HSE06 run on CuInSiSe4 (I-4) finished: calculated min. direct gap = 2.19 eV, calculated band gap with SOC = 2.10 eV
HSE06 run on Nd(SH)2Cl (P21/m) (remark: 4f levels left out) finished: calculated min. direct gap = 3.59 eV
HSE06 run on CaMn2F6 (P-31m) finished: calculated min. direct gap = 5.07 eV
HSE06 run on Na2CuRhO4 (P2/m) finished: calculated min. direct gap = 0.45 eV
HSE06 run on Ca2CuCoN2 (Pmmm) finished: calculated min. direct gap = 1.26 eV
HSE06 run on NaYCl4 (P2/c) finished: calculated min. direct gap = 6.13 eV, calculated band gap with SOC = 6.04 eV
r²SCAN run on Tl2OsF6 (P-3m1) finished: calculated min. direct gap = 0.71 eV, calculated band gap with SOC = 0.50 eV
r2SCANh run on La2MgSiO6 (R-3) finished: calculated min. direct gap = 5.49 eV, density ρ = 6.44 g/cc, energy relative to competing phases = 38 meV per atom
r²SCAN run on langasite-type La3Zn3Ge2SbO14 finished: calculated min. direct gap = 3.65 eV, calculated band gap with SOC = 3.55 eV
HSE06 run on BaNi(SeO4)2 (R-3) finished: calculated min. direct gap = 5.44 eV
HSE06 run on CaMn3O(PO4)3 (P21/m) finished: calculated min. direct gap = 2.32 eV
HSE06 run on C12H22Si2 (P21/c) finished: calculated min. direct gap = 5.40 eV, calculated band gap with SOC = 5.33 eV
r2SCANh run on NbSbO4 (Pc) finished: calculated min. direct gap = 2.94 eV, calculated band gap with SOC = 2.72 eV, density ρ = 5.67 g/cc, energy relative to competing phases = 89 meV per atom; vs observed: NbSbO4 (Pna21): band gap = 3.1 eV (powder, diffuse reflectance); NbSbO4 (Pna21): band gap = 3.12 eV (powder); NbSbO4 (stibiocolumbite, Pna21): density = 5.68 g/cm³
HSEsol run on Ag2SnTe2S (Cc) finished: calculated min. direct gap = 0.34 eV, density ρ = 5.96 g/cc, energy relative to competing phases = 46 meV per atom
r2SCAN+rVV10 run on C14H10S5 (P-1) finished: calculated min. direct gap = 2.36 eV
HSE06 run on Y2SiO4(CO3) (P-1) finished: calculated min. direct gap = 6.93 eV, calculated band gap with SOC = 6.88 eV